With r2SCAN, we obtain for FeC2O4·2H2O (C2/c) a theoretical VBM–CBM gap of 0.71 eV. Calculations on BiIn2S4 (P4/nnc) (at T = 600 K) with r²SCAN+rVV10 yield a median mean free path of heat-carrying phonons of 11 nm, a v_median of heat-carrying phonons of 1.6 km/s and a median τ_ph (heat carriers) of 7.4 ps. With r2SCAN, we obtain for V4CrIr (Cmmm) a single-crystal elastic constant C44 of 104 GPa, a single-crystal elastic constant C55 of 133 GPa and a single-crystal elastic constant C66 of 107 GPa. Calculations on the (110) surface plane of CuCo2O4 (I41/amd) with r2SCAN (remark: may be polar) yield a surface energy per unit area of 1.69 J/m2. Calculations on Ca3Pt4Zn4 (Immm) with r2SCAN yield a R(450 nm) of 55 %, a R(550 nm) of 53 %, a R(633 nm) of 59 % and a R(650 nm) of 60 %. Calculations on Ca3LaMnBi5 (P4mm) with r2SCAN yield a maximum atomic magnetic moment μ_max of 4.11 μB, a saturation magnetisation μ_0M_s of 0.02 T, an absolute value of the spin polarization at E_F of 6 % and a FM stabilisation energy against the most favourable competing order of -76 meV per magnetic atom. With r2SCAN, we obtain for LaNiSiH (P4/nmm) a Si 3p orbital occupancy per atom of 3.0, an occupied Si 3p band center relative to the Fermi level of -3.00 eV, a H 1s orbital occupancy per atom of 1.1 and an occupied H 1s band center relative to the Fermi level of -4.07 eV. With r²SCAN and PBEsol+U, we obtain for Er3BeCrS7 (P63) (remark: signs depend on the cell's orientation) a piezoelectric tensor component e14 of 0.00 C/m2, a piezoelectric tensor component e15 of 0.27 C/m2, a piezoelectric tensor component e31 of -0.16 C/m2 and a piezoelectric tensor component e33 of -0.71 C/m2. With r2SCAN, we obtain for the (112) surface plane of La2IrPd3Ga4 (P-4m2) (outermost layer PdGa, subsurface La2IrPdGa2) a mean in-plane tensile surface stress of 1.3 N/m. With r²SCAN with HSE06 band edges, we obtain for antisite scandium on the vanadium sublattice (Sc_V) in zircon ScVO4 an unpaired electron number in the q = +4 state of 0.00, an unpaired electron number in the q = +3 state of 1, an unpaired electron number in the q = +1 state of 1, an unpaired electron number in the q = 0 state of 0.00 and an unpaired electron number in the q = -2 state of 0.00. Calculations on sodium hopping between interstitial positions in zinc blende BAs (q=+1) with CCSD(T) embedded in RPA+ (remark: The region's orbitals weren't clearly set apart from the rest in both structures, so the two regions may not be alike; this method missed its lab check) yield an energy barrier for migration in three dimensions of 2.02 eV. With PBEsol, we obtain for ordered K0.5Na0.5NbO3 (Pm) (-0.75% isotropic strain within the (001) plane) a minimum optical phonon frequency ω_min at the Γ point (imaginary modes negative) of 85.07 cm-1, an average high-frequency dielectric constant of 5.391 and a static refractive index n(0) averaged over directions of 2.322. Experimentally, K0.5Na0.5NbO3 (alloy, Amm2) has a refractive index of 2.23 (film, at 670 nm, along c, 298 K, approximate value, waveguide refractometry). Experimentally, unstrained K0.5Na0.5NbO3 (alloy, Amm2) has an electronic permittivity of 4.8 (99% dense, 295 K, oscillator fit to infrared reflectivity and THz spectra). Calculations on perovskite PrRhO3 with r2SCAN yield a nearest-neighbour Rh–O distance of 2.05 Å and a nearest-neighbour Pr–O distance of 2.35 Å. Calculations on the (110) surface plane of Y4Fe3B6 (C2/m) (outermost layer half a layer of B, subsurface Y, Y, 2 B and Fe) with r2SCAN yield an E_vac − E_F of 2.60 eV. With r2SCAN, we obtain for Ti11Rh9Pt4 (Cmmm) a Drude plasma frequency of 2.56 eV, a Fermi velocity v_F (rms) of 2.77 ×10⁵ m/s, a ρ·λ of 23.9 ×10⁻¹⁶ Ω m², a plasma frequency along the direction where it is lowest of 1.64 eV, a max. plasma freq. of 3.58 eV and a ρλ along the most favorable axis of 13.6 ×10⁻¹⁶ Ω m². With r²SCAN+rVV10, we obtain for FrTlSb (C2/m) a theoretical smallest direct band-gap energy E_g,dir of 0.55 eV, a theoretical band gap with SOC of 0.39 eV and a theoretical minimum direct band gap with spin-orbit coupling of 0.60 eV. Calculations on Ba2Al3 (C2/c) with r2SCAN yield a Ba 5d PDOS at E_F (states/eV/Ba atom) of 0.49 and an Al 3p PDOS at E_F (states/eV/Al atom) of 0.32. With r2SCAN, we obtain for ZrNb2Tc3 (P4/mmm) a Zr 4d PDOS at E_F (states/eV/Zr atom) of 0.22, a Nb 4d PDOS at E_F (states/eV/Nb atom) of 0.23 and a Tc 4d PDOS at E_F (states/eV/Tc atom) of 0.41. With PBEsol, we obtain for Rb2KAu3As2 (R-3m) (under 2 GPa pressure) (remark: without LO-TO splitting) a top zone-centre optical mode of 234 cm-1. Calculations on the (001) surface plane of CuNb13O33 (C2/m) (outermost layer half a layer of NbO, subsurface O) with r2SCAN yield a vertical relaxation of surface niobium (negative towards the centre of the slab) of -0.18 Å and a vertical relaxation of surface oxygen (negative towards the centre of the slab) of 0.36 Å. With r²SCAN with HSE06 band edges, we obtain for the interface between CoSi2 and 6H-SiC(000-1) (remark: this method failed its lab check) an n-type Schottky barrier of 1.12 eV and a p-type Schottky barrier of 1.79 eV. When CoSi2 on SiC (6H) is measured, the Schottky barrier for electrons is 1.05 eV (n-type, annealed at 500-900 C, C-V) and the Schottky barrier for holes is 1.9 eV (p-type, annealed at 700 C). With r²SCAN+U, we obtain for BaGdCo2O5 (P4/mmm) a degree of spin polarization of the current of -2 %. Calculations on electrons in 6H-ZnSe (P63mc) with r²SCAN + spin-orbit coupling yield a maximum power factor divided by relaxation time at 300 K of 1.4 ×10¹⁰ W/(m K² s), a maximum power factor divided by relaxation time at 600 K of 3.9 ×10¹⁰ W/(m K² s) and a maximum power factor divided by relaxation time at 900 K of 7.4 ×10¹⁰ W/(m K² s). With evGW@r²SCAN, we obtain for ordered Cd0.2Hg0.4Zn0.4Se (I-4m2) a theoretical VBM–CBM gap of 0.99 eV. With r²SCAN+rVV10, we obtain for tetragonal YSi2(001) on a B2 TiRe(100) substrate an ideal work of separation of 5.28 J/m2, a minimum distance across the interface d_min of 2.40 Å and a contact potential difference of -0.17 eV. Calculations on Y4Ni2Ag5 (P2/m) with r2SCAN yield a ⟨q_Bader⟩(Y) of 1.63 e, a ⟨q_Bader⟩(Ni) of -1.20 e and a ⟨q_Bader⟩(Ag) of -0.83 e. Calculations on Sr2Ir3Sn (R-3m) with r2SCAN yield a nearest-neighbour Ir–Sn distance of 2.73 Å and a nearest-neighbour Sr–Ir distance of 3.20 Å. With r2SCAN, we obtain for NiIr4 (I4/m) an imaginary part of the dielectric constant due to interband transitions at 3 eV of 19 and an imaginary part of the dielectric constant due to interband transitions at 5 eV of 6.4. Calculations on Li4(O2)9 (P21/c) with r2SCAN yield a mean phonon frequency ⟨ω⟩ for Li atoms of 321 cm-1 and a mean phonon frequency ⟨ω⟩ for O atoms of 342 cm-1. With r2SCAN, we obtain for Sr4PdO6 (R-3c) (at T = 600 K) an intragrain lattice thermal conductivity along a for a grain size of 100 nm of 1.7 W/m·K, an intragrain lattice thermal conductivity along b for a grain size of 100 nm of 1.7 W/m·K and a lattice thermal conductivity along the c axis within a single 100 nm grain of 2.1 W/m·K. With r2SCAN, we obtain for LaAuCd2 (Cmcm) a density of states at the Fermi level of 0.51 per eV per atom. Calculations on a bilayer with HfNBr on top of WSi2N4 with r²SCAN+rVV10 with HSE06 band edges yield an electron barrier from the bottom layer into the top layer of -1.09 eV.